DFT results

Calculations on Au3HfTe4 (P-43m) with r2SCAN+rVV10 yield a mean Bader effective charge QB of Au of -0.46 e, a mean Bader effective charge QB of Hf of 1.80 e and a mean Bader effective charge QB of Te of -0.11 e.
Experimentally, LaCuOTe (P4/nmm) has a band gap of 2.4 eV (powder, optical measurement). With DD-r2SCANH with spin-orbit coupling, we obtain for LaCuOTe (P4/nmm, No. 129) a calculated E_gap of 2.12 eV.
Calculations on KCu2InF8 (I422) with r2SCAN shifted to the HSE06 gap yield a refractive index perpendicular to the c axis at 589 nm of 1.51 and a RI at 589 nm (along c) of 1.53.
Calculations on Sr₂Al₂O₅ (Ima2, No. 46) with r²SCAN yield a Vzz(Sr) of 5.11 ×10²¹ V/m², an EFG asymmetry (Sr) of 0.56, an abs(CQ) for Sr of 37.7 MHz and a highest nuclear quadrupole resonance frequency of strontium of 6.13 MHz.
Calculations on Mg₃CdSe₄ (P4̄3m, No. 215) with r²SCAN yield a Frohlich parameter (hole) of 1.7 and an electron Fröhlich coupling constant of 0.68.
Calculations on NpHCl₂ (P6₃/mmc, No. 194) with r2SCAN+rVV10 shifted to the HSE06 gap yield a refractive index in the long-wavelength limit of 1.97, a high-frequency dielectric constant ε∞ of 3.89, a refractive index at a wavelength of 589 nm of 2.02, a double refraction at long wavelengths of 0.141, a birefringence (λ = 589 nm) of 0.168 and an Abbe no. of 24.
With r2SCAN+rVV10, we obtain for InGaAs₂(112) [zincblende (110)] on top of silver indium selenide (110), lattice match 2 (remark: not checked against measurements) an Ev(InGaAs₂) - Ev(AgInSe₂) of 0.37 eV and an Ec(InGaAs₂) - Ec(AgInSe₂) of 0.26 eV.
With HISS, we obtain for the (110) surface of Nb3Au2 (I4/mmm) (9.5 Å film) a mean density of states in a window of roughly ±0.2 eV centred on EF of 0.517 states/eV per atom.
Calculations on K₃ReF₈ (P6₃mc, No. 186) with r²SCAN yield a K 3p orbital occupancy per atom of 6.0, a centre of gravity of the occupied K 3p states with respect to the top of the valence band of -11.89 eV, a Re 5d orbital occupancy per atom of 4.0, a centre of gravity of the occupied Re 5d states with respect to the top of the valence band of -4.84 eV, a F 2p orbital occupancy per atom of 5.6 and a centre of gravity of the occupied F 2p states with respect to the top of the valence band of -4.31 eV.
With vdW-DF-C09, we obtain for MnPb₃O₈ (R3̄m, No. 166) a largest local spin magnetic moment μ_spin of 2.660 μB.
Calculations on TiPd₂Cu (I4/mmm, No. 139) with r²SCAN yield a Ti 3d partial density of states at the Fermi level per eV per Ti atom of 1.06, a Pd 4d partial density of states at the Fermi level per eV per Pd atom of 0.11 and a Cu 3d partial density of states at the Fermi level per eV per Cu atom of 0.11.
Calculations on α-Mg₂C₃ (shear strain of +6.75% between the [001] and [010] directions) with r²SCAN yield a mean nearest-neighbour distance of 1.671 Å, a minimum first-shell distance around C of 1.323 Å and a d_max from C to its first coordination shell of 1.323 Å.
Calculations on MgHf₂Cu₂ (P4/mbm, No. 127) with r²SCAN yield an abs(CQ) for Hf of 1344 MHz, a highest nuclear quadrupole resonance frequency of hafnium of 285 MHz, a Vzz(Cu) of -2.70 ×10²¹ V/m², an EFG asymmetry (Cu) of 0.31, an abs(CQ) for Cu of 14.4 MHz and a highest nuclear quadrupole resonance frequency of copper of 7.30 MHz.
Calculations on BaVO₃Cl (Pnma, No. 62) (at a temperature of 300 K) with r²SCAN yield a phonon thermal conductivity along the a axis of 1.6 W/(m·K), a κ_lat (b axis) of 4.5 W/(m·K) and a c-axis phonon thermal conductivity kph of 1.1 W/(m·K).
With r²SCAN, we obtain for Sc₄Bi₂N (I4/mmm, No. 139) a DOS at EF with SOC of 0.62 per eV per atom.
Calculations on Sc₂Fe₃Cu (P6₃/mmc, No. 194) with r²SCAN yield a magnetic moment of 0.93 Bohr magnetons per atom.